Calculated properties

compound & symmetry & case & functional & remark & result & experimental value \\
\hline
V2Os2Al & I4/mmm & - & r2SCAN & - & NN V–Os separation 2.54 Å; NN Os–Al separation 2.63 Å & - \\
Mg4Ir7As6 & #229 & - & r2SCAN & - & temperature coefficient of resistance (TCR) at 300 K 0.35 % per K; electrical resistivity at 77 K 18 micro-ohm cm; resistivity of a 8 nm nanowire along the most favorable of the three axes at 300 K 120 micro-ohm cm; 300 K current-weighted mean free path of conduction electrons 2.9 nm; τ_Drude (300 K) 6.8 fs; carrier thermal conductivity at 300 K according to the Wiedemann–Franz law 7.4 W/(m·K) & - \\
HgVAsO6 & P312 & - & r2SCAN shifted to the HSE06 gap & - & computed energy difference ΔE (absorption onset minus band gap) 0.60 eV; photon energy at which the direct absorption coefficient reaches 10 μm⁻¹ 3.30 eV; α_direct at λ = 589 nm 0.00 per μm; ideal solar cell efficiency for a 0.5 μm thick absorber with direct absorption only 6.0 % & - \\
thortveitite (Sc2Si2O7) & C2/m & Si on Sc's site, in the growth that favours it most & r2SCAN with HSE06 band edges & further charges may be stable & E_f(q = +1, E_F = E_VBM) -1.82 eV & - \\
Ca2Rh & Fm-3m & (111) surface, 3.9 Å film & r2SCAN+D3(BJ)-ATM+SOC & - & computed band gap 0.00 eV & - \\
Zr2MnFe & #123 & - & r2SCAN & - & real part ε_1 of the complex permittivity for 633 nm light 0.77; optical dielectric constant (imaginary part, 633 nm) 13 & - \\
Nb3Ru4In & #166 & platinum replacing ruthenium (next to 1 In, 7 Nb and 6 Ru), 1/16 substitution & SCAN+rVV10 & - & electronic density of states near the Fermi level (within about 0.4 eV) 0.754 states/eV per atom & - \\
Zr3RuGa3 & C2/m & - & r2SCAN & - & V_zz(Ru) -3.82 ×10²¹ V/m²; EFG asymmetry (Ru) 0.57; absolute value of the nuclear quadrupole coupling constant of ruthenium 42.5 MHz; position of the highest-frequency peak in the ruthenium NQR spectrum 12.1 MHz & - \\
SrBi2SnO6 & #146 & - & r2SCAN & - & energy separation ΔE to the next valence band 0.16 eV & - \\
CaPtGaSn & #12 & - & r2SCAN & - & absolute value of the nuclear quadrupole coupling constant of gallium 20.7 MHz; position of the highest-frequency peak in the gallium NQR spectrum 10.7 MHz; V_zz(Sn) 13.1 ×10²¹ V/m²; EFG asymmetry (Sn) 0.05 & - \\
Hf6In2N & Fm-3m & - & r2SCAN & - & average net Bader charge per Hf atom 0.78 e; average net Bader charge per In atom -1.32 e; average net Bader charge per N atom -2.06 e & - \\
sodium iron trifluoride (NaFeF3) & #63 & - & r2SCAN+U & - & average on-site force constant of Na 49 N/m; average on-site force constant of Fe 198 N/m; average on-site force constant of F 90 N/m & - \\
RhGe4P4 & #1 & - & r2SCAN & - & V_zz(Rh) 2.23 ×10²¹ V/m²; EFG asymmetry (Rh) 0.86 & - \\
AgCdGaTe3 & #8 & - & r2SCAN+rVV10 & - & energy separation ΔE to the next valence band 0.32 eV & - \\
CoNi5 & P-62m & - & r2SCAN & - & lowest ω_opt(Γ) (< 0 if imaginary) 136.5 cm⁻¹ & - \\
Au4InSb & #8 & - & r2SCAN & - & absolute value of the nuclear quadrupole coupling constant of antimony 113 MHz; position of the highest-frequency peak in the antimony NQR spectrum 31.6 MHz & - \\
Rb3Ce2PuSe6 & #12 & - & r2SCAN+rVV10 & - & mean atomic volume 32.5 A^3/atom & - \\
CaCl2·6H2O & #150 & - & r2SCAN and r2SCAN+rVV10 & signs depend on the cell's orientation & electronic EO coefficient r41^el 0.00 pm/V; electronic EO coefficient r11^el -0.11 pm/V & - \\
aluminum tantalate (AlTaO4) & #30 & T = 300 K & r2SCAN & - & phononic part of the thermal conductivity 7.8 W/(m·K); isotope-pure lattice thermal conductivity (LTC) 7.8 W/(m·K); lattice contribution to the thermal conductivity with 100 nm grains 5.0 W/(m·K); lattice component of thermal diffusivity 2.7 mm²/s; isochoric heat capacity per unit volume 2.88 MJ/(m³ K); specific-heat-weighted anharmonic phonon linewidth in percent of frequency 2.0 & AlTaO4 (C2/m): thermal conductivity 3.9 W/(m K) (polycrystal, 94.5% dense, 298 K, laser flash with DSC heat capacity) \\
film of rock-salt InTe(100) on tetragonal BAsO4(100) & - & - & r2SCAN+rVV10 & - & minimum distance across the interface d_min 2.60 Å; interface dipole potential step ΔV -0.332 eV & - \\
AuGaSe2 & #9 & - & r2SCAN+rVV10 & - & Au a-axis RMS displacement at 298 K 0.133 Å; rms vibrational amplitude of Au in the b direction at 298 K 0.129 Å; Au c-axis RMS displacement at 298 K 0.172 Å; Ga a-axis RMS displacement at 298 K 0.106 Å; rms vibrational amplitude of Ga in the b direction at 298 K 0.115 Å; Ga c-axis RMS displacement at 298 K 0.116 Å & - \\
potassium yttrium sulfate (KY(SO4)2) & #148 & - & r2SCAN & - & V_zz(S) -3.24 ×10²¹ V/m²; EFG asymmetry (S) 0.00; absolute value of the nuclear quadrupole coupling constant of sulfur 5.43 MHz; position of the highest-frequency peak in the sulfur NQR spectrum 2.72 MHz & - \\
calcium indate (CaIn2O4) & #62 & - & r2SCAN with spin–orbit coupling & - & valence-band spin splitting Δ_v 0.00 meV; spin-splitting coefficient α_VB 0.00 eV Å; magnitude of the conduction-band spin splitting 0.00 meV; spin-splitting parameter α of the conduction band 0.00 eV Å & - \\
sulvanite copper niobium sulfide & #215 & - & r2SCAN & - & mean atomic volume 20.7 A^3/atom & volume 20.80 Å³/atom (294 K, diffraction) \\
6R-lead iodide & - & - & r2SCAN+rVV10 and r2SCAN & - & centre of the most intense infrared absorption band 60 cm⁻¹; band strength A of the most intense IR absorption 272 km/mol; total infrared intensity 304 km/mol; highest infrared-active longitudinal optical mode frequency 125 cm⁻¹ & - \\
amorphous Si2N2O & - & Br on N's site & HSE06 & this method failed its lab check in oxides; a learned potential made the glass; the carrier often lies away from the defect & site-to-site standard deviation of the ε(+2/+1) transition level relative to the valence band maximum 1.21 eV; site-to-site standard deviation of the ε(+1/0) transition level relative to the valence band maximum 0.65 eV; site-to-site standard deviation of the ε(0/-1) transition level relative to the valence band maximum 0.40 eV & - \\
amorphous Sc0.4O0.6 & - & nitrogen at an interstitial site, site-to-site average & HSE06 & this method failed its lab check; a learned potential made the glass & (+1/-3) charge transition level above the VBM 2.79 eV; (+1/-3) charge transition level below the CBM 2.67 eV & - \\
Nd5As2O10Cl & C2/m & - & r2SCAN & 4f levels left out & E_hull 0.0 meV atom⁻¹; theoretical density 6.15 g/cc & - \\
Na2VBr4 & #65 & - & r2SCAN+U+rVV10 & - & absolute value of the nuclear quadrupole coupling constant of vanadium 0.690 MHz; position of the highest-frequency peak in the vanadium NQR spectrum 0.133 MHz & - \\
CaPtAuAl5 & #44 & - & r2SCAN & - & number of electrons in occupied 5d states per Pt atom 9.1; Pt 5d-band center vs. E_F (occupied states) -4.54 eV; number of electrons in occupied 5d states per Au atom 9.5; Au 5d-band center vs. E_F (occupied states) -6.24 eV; number of electrons in occupied 3p states per Al atom 2.3; Al 3p-band center vs. E_F (occupied states) -3.83 eV & - \\
NH4Sb(PO4)F·H2O & #2 & - & HSE06 & - & computed band gap 5.43 eV & - \\
baddeleyite (zirconia) & - & hafnium replacing zirconium complexed with niobium replacing zirconium & HSE06 & - & E_bind (Hf_Zr^0 + Nb_Zr^+1 -> (Hf_Zr–Nb_Zr)^+1, energy released on pairing) 0.01 eV; E_bind (Hf_Zr^0 + Nb_Zr^0 -> (Hf_Zr–Nb_Zr)^0, energy released on pairing) 0.00 eV; E_bind (Hf_Zr^0 + Nb_Zr^-1 -> (Hf_Zr–Nb_Zr)^-1, energy released on pairing) 0.01 eV & - \\